Computed values

ordered RhSn0.5Si0.5 [Pmmn] was studied in r²SCAN, where its magnetization M equals 0.00 μB per atom.

Within r²SCAN, Nb5Pt4Zn [P4/mmm] is found to have a reflectance at 450 nm of 55 %, a reflectance at 550 nm of 60 %, a reflectance at 633 nm of 63 % and a reflectance at 650 nm of 63 %.

Within r2SCAN+rVV10, ordered Cs0.2K0.8Br [Immm] is found to have a Cs 5p orbital occupancy per atom of 6.0, an occupied Cs 5p band centre relative to the VBM of -6.14 eV, a K 3p orbital occupancy per atom of 6.0, an occupied K 3p band centre relative to the VBM of -11.55 eV, a Br 4p orbital occupancy per atom of 5.8 and an occupied Br 4p band centre relative to the VBM of -0.47 eV.

In2Ga3As2Sb3 [R3m] (+1% biaxial strain in the (10-10) plane) was studied in r²SCAN, where its atomic volume equals 29.2 Å³/atom.

Valence-band holes in ordered BaZr0.75Ti0.25O3 [I4mm] was studied in HSE06 with spin–orbit coupling, where its Seebeck coefficient (1e+18 cm⁻³ doping, 300 K) equals 717 μV K⁻¹, its Seebeck coefficient (1e+19 cm⁻³ doping, 300 K) equals 519 μV K⁻¹, its Seebeck coefficient (1e+20 cm⁻³ doping, 300 K) equals 326 μV K⁻¹ and its Seebeck coefficient (1e+21 cm⁻³ doping, 300 K) equals 152 μV K⁻¹.

strontium orthostannate [Cmce] was studied in HSE06, where its lattice parameter a equals 5.715 Å, its unit-cell parameter b equals 12.47 Å, its lattice constant c equals 5.816 Å, its density equals 5.734 g/cm3, its average nearest-neighbor distance equals 2.152 Å and its minimum interatomic distance equals 2.049 Å.

A neutral O vacancy (next to 1 Nb and 1 Sc) in Ba3ScNb2O9 [P-3m1] (30-atom cell, from the pure elements) was studied in optPBE-vdW (remark: doubtful: it includes the strain energy of another functional's geometry), where its formation energy equals 6.73 eV.

cobalt tellurite [Pnma] (temperature: 300 K) was studied in r2SCAN+U, where its median heat-carrier MFP equals 18 nm, its median speed of heat-carrying phonons equals 2.6 km/s and its median lifetime of the phonons responsible for heat conduction equals 5.8 ps.

Cu6SSe7SnW [R3m] was studied in r²SCAN, where its harmonic mean of the directional hole effective masses equals 0.313 m_0, its max. Γ phonon freq. (computed cell) equals 302.6 1/cm and its mixing enthalpy with respect to F-43m Cu6SnWSe8 and F-43m Cu6SnWS8 equals 5.989 meV/atom.

Within r²SCAN, N6NpTh3 [R-3] is found to have a density of 9.90 g/cm3, a decomposition energy (negative if stable) of -50 meV/atom and a cohesive energy (E_coh) of 6.84 eV/atom.

Ba3Pt2Zn3 [Cmcm] was studied in r²SCAN, where its mean atoms-in-molecules (AIM) charge on Ba equals 1.20 e, its mean atoms-in-molecules (AIM) charge on Pt equals -1.43 e and its mean atoms-in-molecules (AIM) charge on Zn equals -0.24 e.

Within r²SCAN, Ag2GaS3 [Imm2] is found to have a reflectance at 450 nm of 16 %, a reflectance at 550 nm of 10 %, a reflectance at 633 nm of 11 % and a reflectance at 650 nm of 11 %.

Pnma YCuS2(100) on P21/c ZrO2(111) was studied in r2SCAN+rVV10, where its work of interfacial separation equals 1.03 J/m², its smallest cross-interface atomic separation equals 2.25 Å and its interface dipole Δ equals 0.75 eV.

Within r²SCAN, iridium [P42/mnm] is found to have a dNN(Ir–Ir) of 2.65 Å.

Bi [Cmcm] was studied in r2SCAN+rVV10, where its ε2 at 0.5 eV excluding the intraband (Drude) term equals 107, its ε2 at 0.75 eV excluding the intraband (Drude) term equals 54, its ε2 at 1 eV excluding the intraband (Drude) term equals 33, its ε2 at 1.25 eV excluding the intraband (Drude) term equals 21, its ε2 at 1.5 eV excluding the intraband (Drude) term equals 15 and its ε2 at 2 eV excluding the intraband (Drude) term equals 11.

Within r2SCAN+D3(BJ), a two-dimensional crystal of F2O6P2Te [P-3] (2-layer slab) is found to have an E_vac − E_CBM of 3.14 eV.

Within r2SCAN+rVV10, Y4SbTe3 [Cmmm] is found to have a second-order elastic constant C44 of 16.8 GPa, a second-order elastic constant C55 of 74.9 GPa and a second-order elastic constant C66 of 17.1 GPa.

La2CrAl3 [P63/mmc] was studied in r²SCAN, where its magnetization M equals 0.00 μB per atom.

Within r2SCAN+U, SrLaCoFeO6 [Cm] is found to have a Vzz(Fe) of -0.43 ×10²¹ V/m² and a (Vxx − Vyy)/Vzz at the Fe site of 0.55.

Al3Dy [R-3m] was studied in r²SCAN, where its ε2 at 0.5 eV excluding the intraband (Drude) term equals 57, its ε2 at 0.75 eV excluding the intraband (Drude) term equals 37, its ε2 at 1 eV excluding the intraband (Drude) term equals 30, its ε2 at 1.25 eV excluding the intraband (Drude) term equals 32, its ε2 at 1.5 eV excluding the intraband (Drude) term equals 33 and its ε2 at 2 eV excluding the intraband (Drude) term equals 28.

Within r²SCAN, MgNb2Rh3 [P4/mmm] is found to have a density of states at the Fermi level of 0.81 per eV per atom.

Within HSE06, chalcopyrite BCuS2 is found to have a calculated Eg^dir of 2.76 eV and a calculated band gap including spin-orbit coupling of 2.76 eV. Measurements on it find an optical gap of 3.61 eV (at an unstated temperature, by diffuse reflectance, on a powder) and a band gap of 3.61 eV (powder, UV-Vis diffuse reflectance).

The (100) facet of AlGeLaZn2 [P4/nmm] (terminated by AlGeLaZn2 over AlGeLaZn2) was studied in r²SCAN, where its surface energy σ equals 1.11 J/m².

As4Se3 [R-3m] (at 6 GPa) was studied in r2SCAN+D3(BJ), where its lattice parameter a equals 3.704 Å, its lattice constant c equals 35.90 Å, its density equals 6.265 g/cm3, its average nearest-neighbor distance equals 2.578 Å, its minimum distance from As to its nearest neighbors equals 2.494 Å and its longest center-to-vertex distance in the As coordination polyhedron equals 2.731 Å.

ordered In0.5Ga0.5P0.25As0.75 [R3m] was studied in PBEsol, where its heat of formation equals -0.22 eV/atom.

GeRhS [P21] was studied in r²SCAN, where its electron density-of-states effective mass equals 2.5 m_0, its effective density of states in the conduction band at 300 K equals 9.9e+19 cm⁻³, its gap to the next-higher conduction band equals 0.26 eV, its hole eff. mass equals 0.59 m_0, its m*_DOS,h equals 1.3 m_0 and its VB effective density of states at 300 K equals 3.6e+19 cm⁻³.

Within HSE06, BiCl6KSr [P-31c] is found to have a calculated Eg^dir of 5.30 eV, a calculated band gap including spin-orbit coupling of 4.09 eV and a calculated Eg^dir (with SOC) of 4.09 eV.

Within PBEsol+DMFT, Au3CoIn2Sn3 [P3m1] (keeping the In2AgAu3Sn3 lattice) is found to have a largest persistent d-electron local moment in the paramagnet of 1.835 μ_B and a max. instantaneous d moment of 1.935 μ_B.

Al2N3Zr [P3m1] was studied in r²SCAN, where its heat of formation equals -1.70 eV/atom.

Within HSE06, Ge at the Ti position in amorphous O0.6Sr0.2Ti0.2 (site average) (remark: this method failed its lab check; a learned potential made the glass) is found to have an ε(0/2-) − Ev of 4.00 eV and an Ec − ε(0/2-) of 0.81 eV.

Au2Pt [I4/mmm] was studied in r²SCAN, where its atomic volume equals 16.7 Å³/atom.

Within r2SCAN with spin–orbit coupling, MnPt6Y [P4/mmm] is found to have a spin magnetisation of 0.43 T.